Computed values

Cu2HgO4 (space group I41/amd) / r2SCAN / mean phonon frequency (Cu): 273 cm-1 / mean phonon frequency (Hg): 68 cm-1 / mean phonon frequency (O): 447 cm-1
Co2PdSiO4 (space group Fmm2) / HSE06 / calculated band gap: 1.12 eV
bcc Nd (space group Im-3m) / r2SCAN / mean Bader basin volume (Nd): 35.9 Å³
a-HfO2/Ni3Ru interface / r2SCAN with HSE06 band edges (remark: a learned potential made the glass; doubtful) / hole barrier: 3.569 eV
ZrSn2S2Se4 (space group #12), two-dimensional (2D) nanosheet, 2L / mTASK / surface ionization energy: 6.29 eV
Y6MgSn2S14 (space group #143) / r2SCAN / distance to the next valence band: 0.00 eV
BaAgZn (space group #187) / r2SCAN / mean Bader basin volume (Ba): 29.6 Å³ / mean Bader basin volume (Ag): 31.3 Å³ / mean Bader basin volume (Zn): 26.0 Å³
Ca2Pt3ZnAl4 (space group #115) / r2SCAN / reflectance (450 nm): 63 % / reflectance (550 nm): 72 % / reflectance (633 nm): 72 % / reflectance (650 nm): 72 %
V3NiPt4 (space group Pmmm) / r2SCAN / shear modulus: 117 GPa / Young's modulus: 298 GPa / Poisson ratio: 0.27 / density: 14.7 g/cm³ / hydrostatic bulk modulus: 217 GPa / universal anisotropy index: 0.58
Rh(111)/β-YF3-type YF3(010) / r2SCAN+rVV10 (remark: this method failed a lab check: a work of adhesion's change between two substrates) / work of separation: 0.38 J/m² / work of adhesion (at most twice the metal's surface energy): 0.38 J/m² / contact angle: 149 degrees
CaRuNiSi2 (space group #119), fixed CaRuPtSi2 cell / r2SCAN / density of states within about 0.2 eV of the Fermi level: 0.454 states/eV per atom / Drude plasma energy (mean over directions): 4.202 eV / Drude plasma energy (in the basal plane): 4.018 eV / Drude plasma energy (along c): 4.547 eV / resistivity times mean free path, ρλ (mean over directions): 15.47 10⁻¹⁶ Ω m² / resistivity times mean free path, ρλ (in the basal plane): 15.99 10⁻¹⁶ Ω m²
AgPS (space group #62) / r2SCAN / density: 4.55 g/cm³ / energy above competing phases: 35 meV/atom / cohesive energy: 3.23 eV/atom
Sr2Ir3CuSb4 (space group #115) / r2SCAN / electrons per atom (filled shells, Sb 5p): 3.6 / band centre from the Fermi level (filled shells, Sb 5p): -3.87 eV
Li2Sc2PdPtAl2 (space group #115) / r2SCAN / width of hyperbolic range: 0.00 eV / mean interband ε2 from 800 to 2500 nm: 4.9
Ba2RhP (space group #38) / r2SCAN+rVV10 / interband ε2 (0.5 eV): 13 / interband ε2 (0.75 eV): 7.4 / interband ε2 (1 eV): 5.7 / interband ε2 (1.25 eV): 9.7 / interband ε2 (1.5 eV): 19 / interband ε2 (2 eV): 13
CuInZrSe3 (space group #11) / HSE06 / calculated band gap: 0.81 eV
Y2(SeO3)3 (space group #2) / r2SCAN / electron mass (at 29° from the normal to the bc plane): 1.4 m_e / electron mass (at 23° from the normal to the ac plane): 2.0 m_e / electron mass (at 9° from [011]): 4.9 m_e
Cr3B7O13I (space group F-43c), at 300 K / r2SCAN+U / cubic forces at classical thermal displacements percent of harmonic: 10 / four phonon percent of heat carrying phonons scattering: 6 / tunnelling percent of conductivity: 18
ZrNCl monolayer in contact with Al(100) / r2SCAN+rVV10 with HSE06 band edges (remark: this method failed a lab check: a barrier's change between two contacts, against spectra) / electron barrier: 0.229 eV / hole barrier: 2.652 eV
cubic ZrRu(100) on a hexagonal WN(10-10) substrate / r2SCAN+rVV10 / work of separation: 4.23 J/m² / shortest distance across: 2.11 Å / contact potential: -0.76 eV
Y3Co2, (0001) slab, roughly 12 angstroms thick / MS-B86bl / work function: 2.36 eV
ZrTi2Pd9 (space group P4/mmm) / r2SCAN / bulk modulus: 194 GPa
Sr2Pt3Al5 (space group #72) / r2SCAN / unscreened plasma energy of free electrons: 3.09 eV / least unscreened plasma energy over polarisations: 2.55 eV / lowest plasmon: 14.51 eV / plasmonic quality −ε1/ε2 at 633 nm: 0.50 / sunlight absorbed by an opaque piece: 39 % / daylight through a 10 nm film: 36 %
melanothallite (Cu2OCl2) / r2SCAN / energy above hull: 5 meV/atom / cohesive energy: 3.40 eV/atom / density: 4.03 g/cm³ [observed: density = 4.08 g/cm³]
NiPdAu (space group Cmcm) / r2SCAN / density: 13.82 g/cm³ / cohesive energy: 4.07 eV/atom / states at Fermi level: 0.719 per eV per atom
CaMg(PO4)F (space group C2/c) / r2SCAN / static dielectric constant: 13.3
perovskite BaZrS3 (space group Pnma) / r2SCAN / lattice constant a: 7.140 Å / lattice constant b: 10.044 Å / lattice constant c: 7.043 Å [observed: a = 7.064, b = 9.984, c = 7.022 Å (powder X-ray diffraction, on the paper's own axes)]
parawollastonite (CaSiO3) (space group #14), interstitial Si / r2SCAN with HSE06 band edges / unpaired electrons (charge +4): 0.00 / unpaired electrons (charge +2): 0.00 / unpaired electrons (charge 0): 0.00 / unpaired electrons (charge -1): 1 / unpaired electrons (charge -2): 0.00
Ni2Pd3Cu4 (space group #12) / r2SCAN / plasma frequency: 3.87 eV / rms Fermi velocity: 3.43 ×10⁵ m/s / resistivity times mean free path: 13.3 ×10⁻¹⁶ Ω m² / lowest plasma frequency: 3.42 eV / highest plasma frequency: 4.51 eV / resistivity times mean free path along best axis: 10.8 ×10⁻¹⁶ Ω m²
PrNiZn (space group P-62m) / r2SCAN / resistivity times mean free path along worst axis: 21.7 ×10⁻¹⁶ Ω m²
BaCo(PO4)2 (space group #148), 600 K / r2SCAN+U / median speed (heat carriers along the best direction): 2.2 km/s / median lifetime (heat carriers along the best direction): 1.9 ps
HfZrAl (space group P63/mmc) / r2SCAN / elastic constant (C11): 200 GPa / elastic constant (C12): 97.3 GPa / elastic constant (C13): 54.9 GPa / elastic constant (C33): 204 GPa / elastic constant (C44): 68.2 GPa